First-principles data

B3PW91 gives Ag2ZnSnS4 (I-42m) a volume of 23 Å³/atom. hybrid DFT (HSE06) gives Pb<sub>3</sub>P<sub>2</sub>Se<sub>6</sub> (P-3) (under uniaxial strain of +2% in the [1-100] direction) a computed energy band gap of 1.3 eV. DFT (r2SCAN) gives Eu<sub>4</sub>Ge<sub>4</sub>O<sub>11</sub> (Cmm2) an intraband plasma frequency of 1.81 eV, a square root of the mean-square Fermi velocity of 1.07 ×10⁵ m/s, a figure of merit ρ<sub>0λ</sub> of 35.0 ×10⁻¹⁶ Ω m², a plasma frequency along the direction where it is lowest of 0.41 eV, a max. plasma freq. of 2.64 eV and a ρ × λ (best axis) of 21.9 ×10⁻¹⁶ Ω m². DFT (r2SCAN) predicts that CaAu2InGa (P4/nmm) has an In quadrupolar coupling magnitude of 73.4 MHz, an In NQR frequency ν<sub>NQR</sub> (highest line) of 12.2 MHz, an electric field gradient V<sub>zz</sub> at Ga of -2.76 ×10²¹ V/m², an electric field gradient asymmetry η at the gallium nucleus of 0.00, a Ga quadrupolar coupling magnitude of 11.4 MHz and a Ga NQR frequency ν<sub>NQR</sub> (highest line) of 5.70 MHz. G₀W₀@r2SCAN (with r2SCAN's spin-orbit coupling added) gives Ga<sub>2</sub>GeTe (I-42d) a computed E<sub>g</sub>^dir (G0W0+SOC) of 1.01 eV and a computed offset of the smallest direct gap above the band gap in G0W0 with SOC of 0.00 eV. r2SCAN+rVV10 predicts that Cd<sub>2</sub>HgTe<sub>3</sub> (Cmc2<sub>1</sub>) has a Te 5p orbital occupancy per atom of 5.0 and an occupied Te 5p band centre relative to the VBM of -2.14 eV. DFT (r2SCAN) gives Al<sub>4</sub>Rh<sub>5</sub>Cr (P4/mmm) a G-modulus of 108 GPa, an elastic modulus of 275 GPa, a Poisson's ratio ν of 0.27, a ρ<sub>calc</sub> of 8.38 g/cm^3, a bulk modulus of elasticity of 204 GPa and a universal anisotropy index A^U of 0.30. hybrid DFT (HSE06) predicts that Al<sub>2</sub>La<sub>2</sub>Se (R-3m) has a volume of 27 Å³/atom. GFN1-xTB (tight binding) predicts that Al4As3Sb (P-4m2) (remark: without LO-TO splitting) has a highest Γ-point phonon frequency of 384 1/cm. DFT (r2SCAN) gives SrBa<sub>6</sub> (R-3m) a smallest barium–barium separation d<sub>min</sub> of 4.33 angstrom and a d<sub>NN</sub>(Ba–Sr) of 4.36 angstrom. DFT (r2SCAN) predicts that fergusonite yttrium tantalate (C2/c) has an axial thermal expansivity (1/a)(da/dT) at 300 K of 17.2 ppm/°C, a linear thermal expansion coefficient α<sub>b</sub> at 300 K of 9.6 ppm/°C and a lattice thermal expansion coefficient (1/c)(dc/dT) at 300 K of 8.3 ppm/°C. As measured, it has a linear thermal expansion coefficient of 10 10⁻⁶/K (polycrystal, 298 to 1673 K, push-rod dilatometry). r2SCAN+rVV10 shifted to the HSE06 gap predicts that SnAg<sub>2</sub>BaSe<sub>2</sub>S<sub>2</sub> (C2) has a computed offset of the absorption onset above the band gap of 1.27 eV, an E<sub>onset</sub> (direct absorption, α = 10/μm) of 2.89 eV, a direct absorption coefficient at 589 nm of 0.42 per μm and an ideal solar conversion efficiency of a 0.5 micron thick PV cell without phonon-assisted absorption of 8.5 %. r2SCAN+U gives VNb<sub>4</sub>MgO<sub>12</sub> (P1) a volume of 12 Å³/atom. hybrid DFT (HSE06) gives WGe (P213) (remark: without LO-TO splitting) a highest Γ-point phonon frequency of 301 1/cm. DFT (r2SCAN) gives the FeCu<sub>4</sub>Ge<sub>2</sub>S<sub>7</sub>(31-1) surface (C2) (remark: may be polar) a surface energy per unit area of 0.5 J m-2. r2SCAN+U predicts that CaNi2O3(O2) (Pmmn) has a computed minimum direct energy gap of 0.39 eV. r2SCAN+rVV10 predicts that ZrS3 (P21/m) has a net spin moment of 0.0 μ_B/atom. DFT (r2SCAN) predicts that ScGeBO<sub>5</sub> (P2<sub>1</sub>2<sub>1</sub>2<sub>1</sub>) has a ρ<sub>calc</sub> of 4.72 g/cm^3, an energy relative to competing phases of 108 meV per atom and a cohesive energy of 6.16 eV per atom. r2SCAN with HSE06 band edges predicts that Cu<sub>Sr</sub> in CuSrTeF (P4/nmm) (remark: further charges may be stable) has an E(−/3−) - E<sub>VBM</sub> of 2.33 eV and an E<sub>CBM</sub> - E(−/3−) of 0.21 eV. DFT (r2SCAN) gives TaSr<sub>2</sub>O<sub>3</sub>N (Cmcm) a Pugh's ratio B/G of 1.80, a longitudinal speed of sound of 6.00 km s⁻¹, a transverse elastic wave velocity v<sub>t</sub> of 3.39 km s⁻¹, an average elastic wave velocity v<sub>m</sub> of 3.77 km s⁻¹, a Debye temp. of 458 K and a minimum lattice contribution to the thermal conductivity of 1.2 W/(m·K). DFT (r2SCAN) gives a nearest-neighbor C<sub>N</sub>–C<sub>B</sub> pair in c-boron nitride a pairing energy (C<sub>B</sub><sup>+</sup> + C<sub>N</sub><sup>0</sup> -> (C<sub>B</sub>–C<sub>N</sub>)<sup>+</sup>, energy cost of separating the pair) of 1.31 eV and a pairing energy (C<sub>B</sub><sup>+</sup> + C<sub>N</sub><sup>-</sup> -> (C<sub>B</sub>–C<sub>N</sub>)<sup>0</sup>, energy cost of separating the pair) of 2.05 eV. r2SCAN + SOC predicts that valence-band holes in PtCoCuS<sub>4</sub> (Imma) (remark: The undoped crystal's own electrons and holes change the coefficient by 10 μV/K or more up to 10¹⁹ per cm³ at 600 K and up to 10²⁰ at 900 K, and the second set's often at heavier doping and lower temperature too. Those values, of which some even have their sign reversed, hang on the gap, and on giving electrons and holes the same relaxation time. r2SCAN usually makes a gap too narrow. HSE06 gives these bands a gap of 1.16 eV) has a thermopower at 600 K for a doping level of 1e+18 cm⁻³ of 102 μV/K, a thermopower at 600 K for a doping level of 1e+19 cm⁻³ of 573 μV/K, a thermopower at 600 K for a doping level of 1e+20 cm⁻³ of 394 μV/K and a thermopower at 600 K for a doping level of 1e+21 cm⁻³ of 210 μV/K. r2SCAN+rVV10 with HSE06 band edges gives trigonal Hf<sub>2</sub>N<sub>2</sub>S (0001) on hexagonal GaN (10-10) a valence-band offset (film minus the substrate) of 0.758 eV and a conduction-band offset (film minus the substrate) of -0.691 eV. DFT (r2SCAN) predicts that Ta<sub>2</sub>Ge (Pnma) has an electronic density of states N(E<sub>F</sub>) with SO coupling of 0.28 per eV per atom.